First-principles data

Ag2PtLa5 (space group Pbam)
functional: r2SCAN meta-GGA
E above hull: 48 meV/atom
E_coh per atom: 4.32 eV/atom
electronic DOS g(E_F): 1.12 per eV per atom
band-structure Sommerfeld coefficient γ_band: 21.04 mJ/(mol K²)
ρ: 7.64 g/cm3
SOC-corrected formation energy: -0.436 eV/atom

Sn3PtIr2Y3 (space group P-62m)
functional: r2SCAN meta-GGA
E above hull: 37 meV/atom
E_coh per atom: 5.66 eV/atom
electronic DOS g(E_F): 0.44 per eV per atom
band-structure Sommerfeld coefficient γ_band: 9.36 mJ/(mol K²)
ρ: 10.44 g/cm3
SOC-corrected formation energy: -0.968 eV/atom

Ga5RuSc (space group P4/mmm)
functional: r2SCAN meta-GGA
E above hull: 14 meV/atom
E_coh per atom: 3.98 eV/atom
electronic DOS g(E_F): 0.33 per eV per atom
band-structure Sommerfeld coefficient γ_band: 5.53 mJ/(mol K²)
ρ: 6.96 g/cm3

Co2TiP2 (space group P-3m1)
functional: PBEsol+DMFT
Sommerfeld coefficient: 12.100 mJ/(mol K²)

CdCl2 (space group R-3m)
functional: r2SCAN+rVV10
S_vib(50 K): 17.1 J/(mol K)
S_vib(100 K): 43.5 J/(mol K)
S_vib(200 K): 84.9 J/(mol K)
S_vib(298 K): 112.8 J/(mol K)
S_vib(600 K): 163.5 J/(mol K)
S_vib(1000 K): 201.6 J/(mol K)
measured: standard entropy 115.3 J/(mol K) (298.15 K, evaluated compilation)

Ir5FeV4 (space group P4/mmm)
functional: r2SCAN meta-GGA
E above hull: 58 meV/atom
E_coh per atom: 6.38 eV/atom
electronic DOS g(E_F): 0.76 per eV per atom
band-structure Sommerfeld coefficient γ_band: 17.9 mJ/(mol K²)
ρ: 14.82 g/cm3
SOC-corrected formation energy: -0.480 eV/atom

TiPtSi (space group Pnma)
functional: r2SCAN meta-GGA
S_vib(50 K): 6.0 J/(mol K)
S_vib(100 K): 23.1 J/(mol K)
S_vib(200 K): 56.1 J/(mol K)
S_vib(298 K): 81.3 J/(mol K)
S_vib(600 K): 130.2 J/(mol K)
S_vib(1000 K): 167.7 J/(mol K)

hexagonal Co3N, (11-20)-plane biaxial strain: -0.5%
functional: PBEsol+DMFT
Sommerfeld coefficient: 40.96 mJ/(mol K²)

Zr2TeSe (space group P4mm)
functional: r2SCAN meta-GGA
E above hull: 105 meV/atom
E_coh per atom: 5.24 eV/atom
electronic DOS g(E_F): 0.57 per eV per atom
band-structure Sommerfeld coefficient γ_band: 5.40 mJ/(mol K²)
ρ: 6.98 g/cm3
SOC-corrected formation energy: -1.188 eV/atom

Cs2Po (space group Fm-3m)
functional: r2SCAN+rVV10
S_vib(50 K): 62.7 J/(mol K)
S_vib(100 K): 109.8 J/(mol K)
S_vib(200 K): 160.5 J/(mol K)
S_vib(298 K): 190.2 J/(mol K)
S_vib(600 K): 242.4 J/(mol K)
S_vib(1000 K): 280.5 J/(mol K)

Hf4GeP (space group P4/mcc)
functional: r2SCAN meta-GGA
E above hull: 15 meV/atom
E_coh per atom: 6.34 eV/atom
electronic DOS g(E_F): 0.32 per eV per atom
band-structure Sommerfeld coefficient γ_band: 4.44 mJ/(mol K²)
ρ: 12.3 g/cm3
SOC-corrected formation energy: -0.893 eV/atom

B2 EuS
functional: r2SCAN meta-GGA
E above hull: 334 meV/atom
E_coh per atom: 4.69 eV/atom
electronic DOS g(E_F): 0.26 per eV per atom
band-structure Sommerfeld coefficient γ_band: 1.22 mJ/(mol K²)
ρ: 6.65 g/cm3
measured: EuS (Fm-3m): cohesive energy 4.44 eV per atom (298 K); EuS (phase not stated): density 5.7 g/cm³ (298 K, cubic crystals)

Rh4Cu3LaO12 (space group Im-3)
functional: r2SCAN+U
E above hull: 8 meV/atom
electronic DOS g(E_F): 0.15 per eV per atom
band-structure Sommerfeld coefficient γ_band: 7.2 mJ/(mol K²)
ρ: 7.39 g/cm3

Ta3RhGe2C (space group Fd-3m)
functional: r2SCAN, harmonic, at constant volume
C_v (r2SCAN, harmonic, T = 298 K): 154.0 J/(mol K)

TiBiSe2 (space group P-6m2), (11-20) surface, 7.0 Å film
functional: PBEsol+DMFT
Sommerfeld coefficient: 5.652 mJ/(mol K²)

Cu3SbF12 (space group Im-3m)
functional: r2SCAN meta-GGA
E above hull: 71 meV/atom
E_coh per atom: 3.51 eV/atom
electronic DOS g(E_F): 0.37 per eV per atom
band-structure Sommerfeld coefficient γ_band: 14.1 mJ/(mol K²)
ρ: 3.86 g/cm3
SOC-corrected formation energy: -1.956 eV/atom

UBa2Na2O2S4 (space group P-1)
functional: r2SCAN meta-GGA
S_vib(50 K): 46 J/(mol K)
S_vib(100 K): 131 J/(mol K)
S_vib(200 K): 268 J/(mol K)
S_vib(298 K): 364 J/(mol K)
S_vib(600 K): 546 J/(mol K)
S_vib(1000 K): 683 J/(mol K)

NbSi2C3 (space group I-4m2)
functional: PET-OMAD-S (machine-learned potential)
softest optical mode frequency at q = 0 (negative if unstable): 173.4 cm-1
isotropically averaged linear thermal expansion coefficient (TEC) at room temperature: 1.163 ppm/K
Grüneisen parameter at room temperature: 0.305
C_p at room temperature: 96.66 J/(mol K)
entropy at 298.15 K: 84.18 J/(mol K)

SnHfLiS4 (space group Imma)
functional: r2SCAN meta-GGA
E above hull: 37 meV/atom
E_coh per atom: 4.56 eV/atom
electronic DOS g(E_F): 0.25 per eV per atom
band-structure Sommerfeld coefficient γ_band: 4.13 mJ/(mol K²)
ρ: 4.61 g/cm3
SOC-corrected formation energy: -1.271 eV/atom

AlMn2 (space group Cmcm)
functional: r2SCAN meta-GGA
E above hull: 29 meV/atom
E_coh per atom: 3.55 eV/atom
electronic DOS g(E_F): 0.68 per eV per atom
band-structure Sommerfeld coefficient γ_band: 4.80 mJ/(mol K²)
ρ: 5.34 g/cm3

Mo6WV (space group P4/mmm)
functional: r2SCAN meta-GGA
E above hull: 2 meV/atom
E_coh per atom: 5.86 eV/atom
electronic DOS g(E_F): 0.46 per eV per atom
band-structure Sommerfeld coefficient γ_band: 8.72 mJ/(mol K²)
ρ: 10.95 g/cm3
SOC-corrected formation energy: -0.057 eV/atom

MgLa5 (space group P4/mmm)
functional: r2SCAN meta-GGA
E above hull: 1 meV/atom
E_coh per atom: 3.61 eV/atom
electronic DOS g(E_F): 1.18 per eV per atom
band-structure Sommerfeld coefficient γ_band: 16.62 mJ/(mol K²)
ρ: 5.47 g/cm3

HgCu2Cs3F9 (space group P-3m1)
functional: r2SCAN meta-GGA
E above hull: 52 meV/atom
E_coh per atom: 3.47 eV/atom
electronic DOS g(E_F): 0.13 per eV per atom
band-structure Sommerfeld coefficient γ_band: 4.8 mJ/(mol K²)
ρ: 6.23 g/cm3
SOC-corrected formation energy: -2.257 eV/atom

PdEu2H6 (space group I4/mmm)
functional: r2SCAN meta-GGA
E above hull: 0.0 meV/atom
E_coh per atom: 3.10 eV/atom
electronic DOS g(E_F): 0.53 per eV per atom
band-structure Sommerfeld coefficient γ_band: 11.25 mJ/(mol K²)
ρ: 7.12 g/cm3